First-principles data

With r²SCAN, quasi-harmonic to first order, at constant pressure, with the electrons' part, if any, we obtain for Hf1 Nb1 O4 in I41md, No. 109 a heat capacity at constant pressure at 300 K by r2SCAN of 120.6 J/(mol K).
With r²SCAN, quasi-harmonic to first order, at constant pressure, with the electrons' part, if any, we obtain for Gd2Ge2O7 in Fd-3m a heat capacity at constant pressure at 300 K by r2SCAN of 210 J/(mol K).
Experimentally, TiSi (Pnma) has a heat capacity of 45.4 J/(mol K) (298 K). With r²SCAN, quasi-harmonic to first order, at constant pressure, with the electrons' part, if any, we obtain for FeB-type titanium monosilicide (TiSi) in Pnma a heat capacity at constant pressure at 300 K by r2SCAN of 42.8 J/(mol K).
Calculations on Dy5Mg24 in I-43m with r²SCAN, quasi-harmonic to first order, at constant pressure, with the electrons' part, if any yield a heat capacity at constant pressure at 300 K by r2SCAN of 710 J/(mol K).
With r²SCAN+rVV10, quasi-harmonic to first order, at constant pressure, with the electrons' part, if any, we obtain for bismuth arsenide (BiAs) in R3m a heat capacity at constant pressure at 300 K by r2SCAN of 49.0 J/(mol K).
With r²SCAN, quasi-harmonic to first order, at constant pressure, with the electrons' part, if any, we obtain for ScNi$_2$Al in Fm$\bar{3}$m a heat capacity at constant pressure at 300 K by r2SCAN of 95.2 J/(mol K).
With r²SCAN, quasi-harmonic to first order, at constant pressure, with the electrons' part, if any, we obtain for Ba$_3$Y$_2$O$_6$ in R$\bar{3}$c a heat capacity at constant pressure at 300 K by r2SCAN of 245 J/(mol K).
With r²SCAN, quasi-harmonic to first order, at constant pressure, with the electrons' part, if any, we obtain for Be$_6$Ge$_2$SiO$_{12}$ in P$\bar{1}$ a heat capacity at constant pressure at 300 K by r2SCAN of 304 J/(mol K).
With r²SCAN, quasi-harmonic to first order, at constant pressure, with the electrons' part, if any, we obtain for WC-type osmium monoboride (OsB) a heat capacity at constant pressure at 300 K by r2SCAN of 37.2 J/(mol K).
Calculations on LiLa$_2$LuSi$_2$O$_8$F$_2$ in P2$_1$ with r²SCAN, quasi-harmonic to first order, at constant pressure, with the electrons' part, if any yield a heat capacity at constant pressure at 300 K by r2SCAN of 298 J/(mol K).
Calculations on Cr3Si-type Mo$_3$Os with r²SCAN, quasi-harmonic to first order, at constant pressure, with the electrons' part, if any yield a heat capacity at constant pressure at 300 K by r2SCAN of 98.4 J/(mol K).
Calculations on calcite-type titanium borate (TiBO3) in R$\bar{3}$c with r²SCAN, quasi-harmonic to first order, at constant pressure, with the electrons' part, if any yield a heat capacity at constant pressure at 300 K by r2SCAN of 79.0 J/(mol K).
With r²SCAN+rVV10, quasi-harmonic to first order, at constant pressure, with the electrons' part, if any, we obtain for ZnGa$_2$SiAs$_4$ in I$\bar{4}$2m a heat capacity at constant pressure at 300 K by r2SCAN of 183.2 J/(mol K).
In experiments on Be3Al2Si6O18 (P6/mcc), the heat capacity is 445.1 J/(mol K) (beryl). Calculations on Be$_3$Al$_2$Si$_6$O$_{18}$ beryl with r²SCAN, quasi-harmonic to first order, at constant pressure, with the electrons' part, if any yield a heat capacity at constant pressure at 300 K by r2SCAN of 429 J/(mol K).
Experimentally, Si (Fd-3m) has a heat capacity of 20 J/(mol K) (300 K). Calculations on silicon-I (Si) with r²SCAN, quasi-harmonic to first order, at constant pressure, with the electrons' part, if any yield a heat capacity at constant pressure at 300 K by r2SCAN of 19.8 J/(mol K).
With r²SCAN, quasi-harmonic to first order, at constant pressure, with the electrons' part, if any, we obtain for Nb$_5$Pd$_4$P$_4$ in I4/m a heat capacity at constant pressure at 300 K by r2SCAN of 303 J/(mol K).
Calculations on CaGe2O5 in Pbam with r²SCAN, quasi-harmonic to first order, at constant pressure, with the electrons' part, if any yield a heat capacity at constant pressure at 300 K by r2SCAN of 145.6 J/(mol K).
Calculations on Nd$_4$Zn$_{12}$PbSnGe$_4$ in Pmm2 with r²SCAN, quasi-harmonic to first order, at constant pressure, with the electrons' part, if any yield a heat capacity at constant pressure at 300 K by r2SCAN of 552 J/(mol K).
Calculations on Fe4CoGa2 in R-3m with r²SCAN, quasi-harmonic to first order, at constant pressure, with the electrons' part, if any yield a heat capacity at constant pressure at 300 K by r2SCAN of 169.4 J/(mol K).
Calculations on YAl in Pm$\bar{3}$m with r²SCAN, quasi-harmonic to first order, at constant pressure, with the electrons' part, if any yield a heat capacity at constant pressure at 300 K by r2SCAN of 48.0 J/(mol K).
With r²SCAN, quasi-harmonic to first order, at constant pressure, with the electrons' part, if any, we obtain for Y$_2$Sc$_4$Si$_6$O$_{21}$ in C2/m a heat capacity at constant pressure at 300 K by r2SCAN of 554 J/(mol K).
Calculations on SnONH in C2/m with r²SCAN+rVV10, quasi-harmonic to first order, at constant pressure, with the electrons' part, if any yield a heat capacity at constant pressure at 300 K by r2SCAN of 59.6 J/(mol K).
Calculations on CeHf$_3$O$_8$ in P1 with r²SCAN, quasi-harmonic to first order, at constant pressure, with the electrons' part, if any yield a heat capacity at constant pressure at 300 K by r2SCAN of 236 J/(mol K).
With r²SCAN, quasi-harmonic to first order, at constant pressure, with the electrons' part, if any, we obtain for Nb$_3$C in Pmmn a heat capacity at constant pressure at 300 K by r2SCAN of 84.4 J/(mol K).